DFT (PBE) predicts that CsMnPdCl5 (Imma) has an average volume per atom of 40.6 A^3/atom.

Experimentally, KTl2MoF6 (Fm-3m) has a density of 6 g/cm³ (elpasolite, powder). r2SCAN+U predicts that cubic KTl2MoF6 (Fm-3m) has a crystal density of 5.89 g cm⁻³.

HSE06 hybrid DFT gives monoclinic CrBr2 (C2/m) a calculated band gap of 2.91 eV.

In experiments on MgSnO3 (phase not stated), the optical gap is 3.38 eV (film, direct allowed, spray-deposited from 1:1 Mg:Sn solution, annealed at 500 C, Tauc plot). HSE06@PBE predicts that ilmenite-type MgSnO3 (R-3) has a calculated band gap of 4.38 eV.

r2SCAN+rVV10 gives orthorhombic antiperovskite Sr3SiO a magnetization M of 0.00 μB per atom.

r2SCAN meta-GGA predicts that orthorhombic RuSeS (Pca2_1) has a magnetization M of 0.00 μB per atom.

r2SCAN meta-GGA gives monoclinic Tl2CO3·H2O (C2) a magnetization M of 0.00 μB per atom.

r2SCAN meta-GGA predicts that ScAlGe (I4/mmm) has a magnetization M of 0.00 μB per atom.

DFT (PBE) predicts that half-Heusler TiNiGe (F-43m) has an average electron effective mass of 0.94 m₀.

When CoSi2 (Fm-3m) at ambient pressure is measured, the volume is 12.87 Å³/atom (diffraction). DFT (PBEsol) gives fluorite-type CoSi2 (Fm-3m) (under 5 GPa pressure) an average volume per atom of 12.2 A^3/atom.

DFT-LDA gives orthorhombic ordered InTe0.5S0.5 (Fdd2) a calculated band gap of 0.86 eV.

DFT (PBEsol) gives GaAlN2 (R3m) (-1% uniaxial strain along [1-100]) a cell length a of 3.120 Å, a lattice constant c of 15.40 Å, a crystal density of 4.754 g cm⁻³, an avg. NN distance rNN of 1.902 Å, a shortest N nearest-neighbour distance of 1.888 Å and a maximum first-shell bond length around nitrogen of 1.957 Å.

As measured, Rh2O3 (III, Pbca) has a band gap of 1.2 eV. G₀W₀@r2SCAN predicts that rhombohedral Rh2O3 (R-3c) (start: r²SCAN) has a minimum direct G0W0 band gap (r2SCAN starting point) of 1.80 eV and a r2SCAN-based G0W0 direct–fundamental gap difference of 0.17 eV.

r2SCAN meta-GGA gives tetragonal Cs2OsO4 (I-42d) a magnetization M of 0.00 μB per atom.

DFT (PBE) predicts that tetragonal BaSc2Ga2 (I4/mmm) has a formation energy of -0.30 eV per atom.

r2SCAN, of the electrons alone gives LuBi2O4Br (P4/mmm) a double refraction of 0.143 and a refractive index n of 2.335.

r2SCAN+rVV10 predicts that CsPd2Bi2 (C2/m) has a magnetization M of 0.00 μB per atom.

DFT (PBE) gives hexagonal Rb2Ni3Se4 (P6_3/mmc) a crystal density of 4.53 g cm⁻³ and an atomisation energy per atom of 3.57 eV per atom.

In experiments on Zr9Ni11 (I4/m), the volume is 16.13 Å³/atom (diffraction). r2SCAN meta-GGA gives tetragonal Zr9Ni11 (I4/m) an average volume per atom of 15.9 A^3/atom.

optB86b-vdW gives orthorhombic KTe3 (Cmcm) a crystal density of 4.81 g cm⁻³, a formation energy ΔEcp relative to the most competing phases of 77 meV/atom and an electronic DOS g(EF) of 0.45 per eV per atom.

Experimentally, GeO2 (P42/mnm) has a volume of 9.22 Å³/atom (diffraction). DFT (PBE) predicts that rutile GeO2 (P42/mnm) has an average volume per atom of 9.9 A^3/atom.

PET-MAD-S 1.6 (machine-learned potential) gives trigonal YScInN3 (P3m1) a minimum optical phonon frequency ω_min at the Γ point (imaginary modes negative) of 112.4 cm-1, an average lattice thermal conductivity at 300 K of 9.431 W/mK, a κph(300 K) perpendicular to the c axis of 9.651 W/mK, a lattice contribution to the c-axis thermal conductivity at 300 K of 8.990 W/mK and a Tr(κL)/3 at 300 K with zero isotopic mass variance of 9.436 W/mK.

a learned potential, at 300 K with vibrations, on a structure that the potential relaxed and DFT didn't predicts that hexagonal Zr5Bi3As (P6_3/mcm) has a mean atomic volume at T = 300 K from a machine-learned force field with lattice vibrations of 22.08 A^3/atom.

r2SCAN meta-GGA predicts that hexagonal Sc2GaC (P6_3/mmc) has a calculated band gap of 0.00 eV.